{"compound": "KRuO3", "space_group": "R-3", "method": "HSE06", "calculated direct band gap [eV]": 2.20, "ρ [g/cm3]": 4.30}
{"compound": "Bi3YO2S4", "space_group": "P4mm", "method": "HSE06", "calculated direct band gap [eV]": 1.01}
{"compound": "PbO (lead(II) oxide)", "space_group": "P213", "method": "HSE06", "calculated direct band gap [eV]": 3.13, "expt.": "PbO (P4/nmm): smallest direct gap = 2.84 eV (300 K, optical absorption)"}
{"compound": "BaZnI4", "space_group": "I41/a", "method": "r2SCAN+rVV10", "calculated direct band gap [eV]": 3.18}